{"compound": "TiSi2C3", "space_group": "#156", "system": "external pressure of 10 GPa", "method": "MS0", "cell volume per atom [Å^3/atom]": 10.8}
{"compound": "VP2", "space_group": "C2/m", "method": "r2SCAN", "cell volume per atom [Å^3/atom]": 13.6}
{"compound": "GdPdBi", "space_group": "F-43m", "method": "HSEsol", "cell volume per atom [Å^3/atom]": 24.5}
{"compound": "AlCoRhNi", "space_group": "#47", "method": "SevenNet-0 (machine-learned potential)", "cell volume per atom [Å^3/atom]": 12.3}
{"compound": "CdInGaSiO6", "space_group": "#146", "method": "PBEsol", "cell volume per atom [Å^3/atom]": 10.7}
{"compound": "MgS2", "space_group": "#205", "system": "-1% (001) biaxial strain", "method": "r2SCAN", "cell volume per atom [Å^3/atom]": 18.6}
{"compound": "TiRhPtCu", "space_group": "#47", "system": "external pressure of 6 GPa", "method": "HISS", "cell volume per atom [Å^3/atom]": 13.3}
{"compound": "Ca3MgN", "space_group": "#221", "method": "PBEsol", "cell volume per atom [Å^3/atom]": 24.3}
{"compound": "La4PdO7", "space_group": "#12", "experiment": "volume 15.51 Å³/atom (diffraction)", "method": "PBEsol", "cell volume per atom [Å^3/atom]": 15.0}
{"compound": "rock-salt TiC", "space_group": "Fm-3m", "experiment": "volume 10.13 Å³/atom (diffraction)", "method": "MEAM (force field)", "cell volume per atom [Å^3/atom]": 10.8}
{"compound": "MnCo", "space_group": "Pmma", "system": "+0.5% biaxial strain in the (001) plane", "method": "r2SCAN", "cell volume per atom [Å^3/atom]": 10.1}
{"compound": "Sc4CSe2S", "space_group": "#65", "method": "LDA", "cell volume per atom [Å^3/atom]": 17.0}
{"compound": "lead tungsten oxide (PbWO4)", "space_group": "#63", "experiment": "PbWO4 (I41/a): volume 14.91 Å³/atom (diffraction)", "method": "r2SCAN", "cell volume per atom [Å^3/atom]": 13.9}
{"compound": "Ca2SbSe", "space_group": "#12", "method": "r2SCAN+rVV10", "cell volume per atom [Å^3/atom]": 28.4}
{"compound": "sodium metaniobate (NaNbO3)", "space_group": "#62", "experiment": "NaNbO3 (Pbcm): volume 11.88 Å³/atom (diffraction)", "method": "r2SCAN", "cell volume per atom [Å^3/atom]": 11.7}
{"compound": "RbAgPu2S4", "space_group": "#63", "method": "r2SCAN+rVV10", "cell volume per atom [Å^3/atom]": 25.4}